Simulation summary

| Crystal | Symmetry | System | Theory | Remark | Result | measured |
|---|---|---|---|---|---|---|
| Ag2 Cl8 Mg3 | C2/m, no. 12 | - | r2SCAN with spin–orbit coupling | - | r²SCAN energy gap with spin-orbit interaction 3.66 eV | - |
| Li1 O4 Ti2 | P2/m, no. 10 | - | r2SCAN+U | One compound that might be among its lowest competing phases, Li5Ti12O24 (from the Materials Project, space group P3m1, with 123 atoms in its primitive cell), went uncalculated, so the energy above the hull may be too low | E above hull 2 meV atom⁻¹ | - |
| Cu8 Sc1 | I4/mmm, no. 139 | - | DFT (r2SCAN) | - | partial DOS of Sc 3d states at E$_F$ per eV and Sc atom 0.75; partial DOS of Cu 3d states at E$_F$ per eV and Cu atom 0.095 | - |
| C1 Si2 Sr2 Tc2 | C2/m, no. 12 | - | DFT (r2SCAN) | - | ratio of absorption cross-section to particle volume for a small sphere suspended in water at wavelengths of 400 to 700 nm 15 μm²/μm³; ratio of absorption cross-section to particle volume for a small sphere suspended in water at wavelengths of 700 to 1350 nm 6.2 μm²/μm³ | - |
| half-Heusler YAuSn(100) surface | - | a half-occupied layer of Au termination above YSn | DFT (r2SCAN) | - | calculated forbidden gap width at the crystal surface 0.00 eV | - |
| Br2 Cl4 Hf1 Rb2 | I4/mmm, no. 139 | - | DFT (r2SCAN) | doubtful | conduction-band effective mass 1.56 mₑ | - |
| Rh4GaAl3 | P4/mmm | - | DFT (r2SCAN) | - | average volume per atom 13.3 Å^3/atom | - |
| Al1 Au6 Sn1 | C2/m, no. 12 | - | DFT (r2SCAN) | - | ratio of absorption cross-section to particle volume for a small sphere suspended in water at wavelengths of 400 to 700 nm 15 μm²/μm³; ratio of absorption cross-section to particle volume for a small sphere suspended in water at wavelengths of 700 to 1350 nm 2.9 μm²/μm³ | - |
| FeSc2SnO6 | P1 | at 600 K | r2SCAN+U | - | a-axis κ$_{ph}$ within one 100 nm crystallite 3.4 W/m·K; intragranular κ$_{lat}$ along the b axis (grain size 100 nm) 3.3 W/m·K; lattice thermal conductivity κ$_L$ of an individual 100 nm crystallite along the c axis 3.2 W/m·K | - |
| rhombohedral bismuth telluride (0001) covered by bcc radium (111) | - | - | r2SCAN+rVV10 | - | smallest cross-interface atomic separation 3.36 Å | - |
| Br1 Cl3 Pd1 Tl2 | Amm2, no. 38 | Br-site Te, 1 in 4 | PET-OMat-S (machine-learned potential) | - | substitution energy 1.80 eV | - |
| Ni1 Sb1 Si1 | P2$_1$/c, no. 14 | antimony-121 Mössbauer spectra | DFT (r2SCAN) | - | δ$_{IS}$ (Sb, rel. to InSb) -0.42 mm/s; quadrupolar coupling constant at the Sb nucleus -4.36 mm/s; V$_{zz}$(Sb) 9.94 ×10²¹ V/m²; η of the EFG at Sb 0.38 | - |
| Ag2 Cu1 P1 Te4 | I-4, no. 82 | holes | r2SCAN with spin–orbit coupling | The undoped crystal's own electrons and holes change the coefficient by 10 μV/K or more up to 10¹⁹ per cm³ at 300 K, up to 10²⁰ at 600 K and up to 10²⁰ at 900 K, and the second set's often at heavier doping and lower temperature too. Those values hang on the overlap, and on giving electrons and holes the same relaxation time. r2SCAN can close a real gap. HSE06 gives these bands a gap of 0.37 eV | S (600 K, doping 1e+18 cm⁻³) 14 μV K⁻¹; S (600 K, doping 1e+19 cm⁻³) 31 μV K⁻¹; S (600 K, doping 1e+20 cm⁻³) 117 μV K⁻¹; S (600 K, doping 1e+21 cm⁻³) 75 μV K⁻¹ | - |
| Cl1 Cs1 O6 Ru1 | P2$_1$, no. 4 | - | DFT (r2SCAN) | - | magnetic moment per atom 0.00 μ_B/atom | - |
| La1 Se3 Tl1 Zn1 | Cmcm, no. 63 | - | r2SCAN+rVV10 | - | V$_{zz}$(Zn) -3.96 ×10²¹ V/m²; η of the EFG at Zn 0.13; unsigned quadrupole coupling constant (QCC) of Zn 11.7 MHz; highest zero-field quadrupole resonance frequency of the Zn nuclei 3.49 MHz | - |
| B2 VRu | - | +3% biaxial strain in the (110) plane | hybrid DFT (HSE06) | - | calculated energy gap 0.00 eV | unstrained VRu (CsCl type, Pm-3m): band gap 0 eV (a metal, no gap) |